[GGA-PBEsol] tetragonal LaNi2P2 (lanthanum nickel phosphide) [I4/mmm], on the lattice of CaNi2P2: ab-plane electron-phonon resistivity at room temperature = 20.72 μΩ-cm, phonon-limited resistivity along the c axis at room temperature = 12.11 μΩ-cm, λ = 0.264, mean free path le of conduction electrons at room temperature = 10.38 nm [experiment: unstrained LaNi2P2 (I4/mmm): resistivity 152 μΩ cm (polycrystal, 300 K, four-probe ac)]
[r²SCAN] AlB2-type niobium diboride: ab-plane electron-phonon resistivity at room temperature = 9.843 μΩ-cm, phonon-limited resistivity along the c axis at room temperature = 9.855 μΩ-cm, λ = 0.801, mean free path le of conduction electrons at room temperature = 6.681 nm [experiment: resistivity 12 μΩ cm (293 K), resistivity 32 μΩ cm (300 K), electron–phonon coupling constant 0.36 (polycrystal, by McMillan's formula, McMillan formula from calorimetric Tc and Debye temperature)]
[r²SCAN] rhombohedral Ni3Y2S2 (nickel yttrium sulfide) [R-3m], on the lattice of Ni3In2S2: ab-plane electron-phonon resistivity at room temperature = 20.35 μΩ-cm, phonon-limited resistivity along the c axis at room temperature = 44.73 μΩ-cm, λ = 0.211, mean free path le of conduction electrons at room temperature = 9.867 nm
[GGA-PBEsol] rhombohedral NbVCN [R3m]: ab-plane electron-phonon resistivity at room temperature = 44.77 μΩ-cm, phonon-limited resistivity along the c axis at room temperature = 76.81 μΩ-cm, λ = 1.046, mean free path le of conduction electrons at room temperature = 1.877 nm
[r²SCAN] hexagonal close-packed lutecium, -1% uniaxial strain along [0001]: ab-plane electron-phonon resistivity at room temperature = 68.44 μΩ-cm, phonon-limited resistivity along the c axis at room temperature = 29.86 μΩ-cm, λ = 0.635, mean free path le of conduction electrons at room temperature = 2.401 nm [experiment: unstrained Lu (P63/mmc): resistivity 76.6 μΩ cm (in the basal plane, 295 K, handbook value), resistivity 34.7 μΩ cm (single crystal, along c, 298 K), electron–phonon coupling constant 0.31]
[r²SCAN] hexagonal TiAl (titanium monoaluminide) [P-6m2]: ab-plane electron-phonon resistivity at room temperature = 37.94 μΩ-cm, phonon-limited resistivity along the c axis at room temperature = 68.47 μΩ-cm, λ = 0.998, mean free path le of conduction electrons at room temperature = 2.486 nm [experiment: TiAl (P4/mmm): resistivity 31 μΩ cm (295 K); TiAl (phase not stated): resistivity 48.5 μΩ cm (fused sample)]
[r²SCAN] LaB6 [Pm-3m], +3% uniaxial strain along [001]: ab-plane electron-phonon resistivity at room temperature = 8.514 μΩ-cm, phonon-limited resistivity along the c axis at room temperature = 8.575 μΩ-cm, λ = 0.258, mean free path le of conduction electrons at room temperature = 20.00 nm [experiment: unstrained LaB6 (CaB6 type, Pm-3m): resistivity 15 μΩ cm; unstrained LaB6 (Pm-3m): resistivity 15 μΩ cm (300 K), electron–phonon coupling constant 0.33 (by McMillan's formula, from superconducting transition temperature)]
[GGA-PBEsol] trigonal Cu-Al compound Cu2Al3 [P-3m1], +2% biaxial strain in the (0001) plane, other dimensions held: ab-plane electron-phonon resistivity at room temperature = 9.108 μΩ-cm, phonon-limited resistivity along the c axis at room temperature = 11.41 μΩ-cm, λ = 0.316, mean free path le of conduction electrons at room temperature = 14.29 nm